DFT results

cubic Rb2KGaF6 by HSE06 hybrid DFT -> magnetic moment 0.00 μB/atom
Ag1 Bi1 Cr2 O6 (space group R3) by r2SCAN meta-GGA -> formation energy -1.53 eV/atom
Bi2 Po3 (space group P-3m1) by r2SCAN+D4 -> volume 37.9 Å³/atom
perovskite KMgF3 (space group Pm-3m), Ga substituting for Mg, 1 in 8 by HSE06@PBE -> computed widest gap near the Fermi level 5.971 eV, computed gap between filled and empty levels 1.420 eV, net spin moment of the cell 1 μB, largest spin moment on one atom 0.404 μB
O1 Pb1 (space group P4/nmm) by HSE06, of the electrons alone, at long wavelengths -> birefringence 0.071, refractive index 2.210 [measured: size of the birefringence = 0.13 (litharge, at 671 nm, ordinary minus extraordinary index, Li light), refractive index = 2.61 (litharge)]
Al1 Sb1 by HSE06@PBE -> computed band gap 1.73 eV [measured: band gap = 1.63 eV (zincblende)]
Ba2 Bi1 (space group I4/mmm) by r2SCAN+rVV10 -> magnetic moment 0.00 μB/atom
Br1 Hg1 I1 (space group Pca21) by r2SCAN+D4 -> computed least direct gap 2.41 eV [measured: Br1 Hg1 I1 (alloy, Cmc21): band gap = 2.7 eV (approximate absorption edge from UV-vis diffuse reflectance)]